Task: estimate the HSE06 result for Tl2Sn(PO4)2 (space group P-3).
Answer: theoretical minimum direct band gap 5.05 eV, theoretical band gap in the presence of spin-orbit coupling 4.80 eV and theoretical spin-orbit-corrected direct band-gap energy 4.90 eV

Task: estimate the r2SCAN result for the zirconium titanium palladium antimonide ZrTi$_{2}$Pd$_{4}$Sb$_{4}$ (space group I$\bar{4}$2m).
Answer: theoretical minimum direct band gap 1.05 eV and theoretical band gap in the presence of spin-orbit coupling 0.76 eV

Q: What does HSE06 give for In$_{2}$SiTe$_{6}$ (space group C2/c)?
A: The theoretical minimum direct band gap is 1.40 eV, the theoretical band gap in the presence of spin-orbit coupling is 1.23 eV and the theoretical spin-orbit-corrected direct band-gap energy is 1.33 eV.

Q: What does HSE06 give for the strontium lanthanum indium oxide SrLaInO$_{4}$ (space group Pca2$_{1}$)?
A: The theoretical minimum direct band gap is 4.31 eV and the theoretical band gap in the presence of spin-orbit coupling is 4.31 eV.

Q: What does HSE06 give for CaZn2TeO6 (space group R3)?
A: The theoretical minimum direct band gap is 4.00 eV, the theoretical band gap in the presence of spin-orbit coupling is 3.94 eV and the theoretical spin-orbit-corrected direct band-gap energy is 4.00 eV.

As measured, CuIn5S8 (alloy, Fd-3m) has a smallest direct gap of 1.62 eV (300 K, photoresponse edge of a surface barrier) and a band gap of 1.5 eV (optical gap).
Task: estimate the HSE06 result for CuIn5S8 (space group F-43m).
Answer: theoretical minimum direct band gap 1.17 eV and theoretical band gap in the presence of spin-orbit coupling 1.08 eV

Q: What does HSE06 give for Si6O9N2 (space group R-3c)?
A: The theoretical minimum direct band gap is 6.90 eV.

Task: estimate the GW (G0W0@r²SCAN) result for the barium hafnium titanium nitride Ba$_{2}$HfTiN$_{4}$ (space group P4mm).
Answer: theoretical minimum direct band gap 2.10 eV, renormalisation factor Z at the valence-band maximum 0.75, quasiparticle renormalization factor Z at the CBM 0.80, theoretical band gap in the presence of spin-orbit coupling 2.01 eV and theoretical spin-orbit-corrected direct band-gap energy 2.01 eV

Task: estimate the HSE06 result for the calcium lanthanum telluride CaLa$_{2}$Te$_{4}$ (space group P2/m).
Answer: theoretical minimum direct band gap 1.35 eV and theoretical band gap in the presence of spin-orbit coupling 1.09 eV

Q: What does HSE06+D3 give for the barium magnesium mercury antimonide BaMgHgSb$_{2}$ (space group Pnma)?
A: The theoretical minimum direct band gap is 0.55 eV, the D$_{calc}$ is 6.79 g/cm³ and the signed distance to the hull of all other phases (positive above) is 39 meV atom⁻¹.

Task: estimate the HSE06 result for the cesium sodium uranium chloride CsNaUCl$_{6}$ (space group P$\bar{3}$1c).
Answer: theoretical minimum direct band gap 3.33 eV

Q: What does r2SCAN give for orthorhombic perovskite GdRhO$_{3}$?
A: The theoretical minimum direct band gap is 1.09 eV.

Task: estimate the HSE06 result for RbHSeO$_{4}$ (space group P2$_{1}$2$_{1}$2$_{1}$).
Answer: theoretical minimum direct band gap 6.01 eV and theoretical band gap in the presence of spin-orbit coupling 6.01 eV

Task: estimate the HSE06 result for the lithium protactinium uranium nitride Li$_{2}$PaUN$_{4}$ (space group I$\bar{4}$m2).
Answer: theoretical minimum direct band gap 2.55 eV

Task: estimate the HSE06 result for the calcium niobium oxide CaNb$_{2}$O$_{6}$ (space group C2/m).
Answer: theoretical minimum direct band gap 5.27 eV and theoretical band gap in the presence of spin-orbit coupling 5.27 eV

Q: What does HSE06 give for the sodium cerium sulfide Na$_{5}$CeS$_{4}$ (space group Immm)?
A: The theoretical minimum direct band gap is 3.37 eV.

Q: What does HSE06 give for the lutetium scandium oxide LuScO$_{3}$ (space group P6$_{3}$/mmc)?
A: The theoretical minimum direct band gap is 4.81 eV, the theoretical band gap in the presence of spin-orbit coupling is 4.77 eV and the theoretical spin-orbit-corrected direct band-gap energy is 4.79 eV.

Task: estimate the HSE06 result for CsNaMgO2 (space group C2/c).
Answer: theoretical minimum direct band gap 4.74 eV and theoretical band gap in the presence of spin-orbit coupling 4.68 eV

Q: What does HSE06 give for BaSiSe$_{3}$ (space group P2$_{1}$/c)?
A: The theoretical minimum direct band gap is 3.29 eV and the theoretical band gap in the presence of spin-orbit coupling is 3.20 eV.

Q: What does AM05 give for KIn(TeO$_{3}$)$_{2}$ (space group Pnma)?
A: The theoretical minimum direct band gap is 2.98 eV.

Q: What does HSE06 give for CrAmCmHfO$_{6}$ (space group F$\bar{4}$3m)?
A: The theoretical minimum direct band gap is 1.52 eV.

Experimentally, AlN (4H, P63mc) has a band gap of 5.9 eV (film, 298 K, approximate value, epitaxial layer on 4H-SiC, reflectance spectra). Experimentally, AlN (point group 6mm, P63mc) has a density of 3.26 g/cm³.
Task: estimate the HSE06 result for 4H-AlN.
Answer: theoretical minimum direct band gap 5.59 eV, D$_{calc}$ 3.28 g/cm³ and signed distance to the hull of all other phases (positive above) 14 meV atom⁻¹

Q: What does HSE06+D3 give for In2GaSiS3 (space group P-3m1)?
A: The theoretical minimum direct band gap is 1.40 eV, the theoretical band gap in the presence of spin-orbit coupling is 1.41 eV, the D$_{calc}$ is 4.33 g/cm³ and the signed distance to the hull of all other phases (positive above) is 36 meV atom⁻¹.

Q: What does HSE06 give for MgFe2O4 (space group P2/c)?
A: The theoretical minimum direct band gap is 3.39 eV.